First-principles data

Q: What does PBEsol+DMFT at 600 K with a fixed double counting, paramagnetic give for Ga1 Mn3 Ru1 V3 (space group R-3m) (double counting: fixed, bands: pbesol, kelvin: 600)?
A: The paramagnet's gap by DMFT is 0.0 eV, the mass enhancement by DMFT is 1.85, the electronic heat capacity coefficient γ by DMFT, per formula unit is 32.8 mJ/(mol K²), the paramagnet's largest lasting local moment along one axis by DMFT is 0.75 μB and the largest instantaneous local moment along one axis by DMFT is 2.18 μB.

Q: What does PBEsol+DMFT at 600 K with a fixed double counting, paramagnetic give for B4 Fe1 Gd1 (space group Pbam)?
A: The paramagnet's gap by DMFT is 0.0 eV, the mass enhancement by DMFT is 1.54, the electronic heat capacity coefficient γ by DMFT, per formula unit is 10.3 mJ/(mol K²), the largest instantaneous local moment along one axis by DMFT is 1.78 μB and the paramagnet's largest lasting local moment along one axis by DMFT is 0.53 μB.

Task: estimate the r2SCAN+DMFT at 600 K with a fixed double counting, paramagnetic result for Cu1 Fe2 Ge2 (space group Pmma).
Answer: paramagnet's gap by DMFT 0.0 eV, largest instantaneous local moment along one axis by DMFT 1.94 μB and paramagnet's largest lasting local moment along one axis by DMFT 0.90 μB
When it is measured, the band gap is 0 eV (a metal, no gap).

Q: What does r2SCAN+DMFT at 600 K with a fixed double counting, paramagnetic give for B2 Fe1 V2 (space group P4/mbm) (double counting: fixed, bands: r2scan, kelvin: 600)?
A: The paramagnet's gap by DMFT is 0.0 eV, the paramagnet's largest lasting local moment along one axis by DMFT is 1.05 μB and the largest instantaneous local moment along one axis by DMFT is 1.92 μB.

Q: What does PBEsol+DMFT at 600 K with a fixed double counting, paramagnetic give for Hf2 Pd1 Tc1 (space group Fm-3m)?
A: The paramagnet's gap by DMFT is 0.0 eV, the mass enhancement by DMFT is 1.04, the electronic heat capacity coefficient γ by DMFT, per formula unit is 6.8 mJ/(mol K²), the largest instantaneous local moment along one axis by DMFT is 1.62 μB and the paramagnet's largest lasting local moment along one axis by DMFT is 0.08 μB.

Q: What does r2SCAN+DMFT at 600 K with a fixed double counting, paramagnetic give for Fe3CoAl4 (space group Cmmm) (double counting: fixed, bands: r2scan, kelvin: 600)?
A: The paramagnet's gap by DMFT is 0.0 eV, the paramagnet's largest lasting local moment along one axis by DMFT is 0.83 μB and the largest instantaneous local moment along one axis by DMFT is 1.77 μB.

Q: What does r2SCAN+DMFT at 600 K with a fixed double counting, paramagnetic give for Al1 Fe2 Mo1 (space group Fm-3m) (double counting: fixed, bands: r2scan, kelvin: 600)?
A: The paramagnet's gap by DMFT is 0.0 eV, the paramagnet's largest lasting local moment along one axis by DMFT is 0.71 μB and the largest instantaneous local moment along one axis by DMFT is 1.80 μB.

Q: What does r2SCAN+DMFT at 600 K with a fixed double counting, paramagnetic give for Co1 Pd1 Se2 (space group P42/mmc) (double counting: fixed, bands: r2scan, kelvin: 600)?
A: The paramagnet's gap by DMFT is 0.0 eV, the paramagnet's largest lasting local moment along one axis by DMFT is 1.05 μB and the largest instantaneous local moment along one axis by DMFT is 1.73 μB.

Q: What does PBEsol+DMFT at 600 K with a fixed double counting, paramagnetic give for CuAl2-type iron digermanide (double counting: fixed, bands: pbesol, kelvin: 600)?
A: The paramagnet's gap by DMFT is 0.0 eV, the mass enhancement by DMFT is 2.60, the electronic heat capacity coefficient γ by DMFT, per formula unit is 32.7 mJ/(mol K²), the paramagnet's largest lasting local moment along one axis by DMFT is 0.90 μB and the largest instantaneous local moment along one axis by DMFT is 1.90 μB.
Experiment gives FeGe2 (I4/mcm) a band gap of 0 eV (metallic, no gap).

Task: estimate the PBEsol+DMFT at 600 K with a fixed double counting, paramagnetic result for Fe4TlSb12 skutterudite (double counting: fixed, kelvin: 600).
Answer: paramagnet's gap by DMFT 0.0 eV, mass enhancement by DMFT 1.80, electronic heat capacity coefficient γ by DMFT, per formula unit 163.1 mJ/(mol K²), lasting local moment by DMFT 0.90 μB and instantaneous local moment by DMFT 1.84 μB

Q: What does r2SCAN+DMFT at 600 K with a fixed double counting, paramagnetic give for Co3 Pt1 (space group P4/mmm)?
A: The paramagnet's gap by DMFT is 0.0 eV and the paramagnet's largest lasting local moment along one axis by DMFT is 0.81 μB.

Q: What does PBEsol+DMFT at 600 K with a fixed double counting, paramagnetic give for Fe1 P1 Ta1 (space group Pnma)?
A: The paramagnet's gap by DMFT is 0.0 eV, the mass enhancement by DMFT is 1.22, the electronic heat capacity coefficient γ by DMFT, per formula unit is 2.1 mJ/(mol K²), the largest instantaneous local moment along one axis by DMFT is 1.66 μB and the paramagnet's largest lasting local moment along one axis by DMFT is 0.09 μB.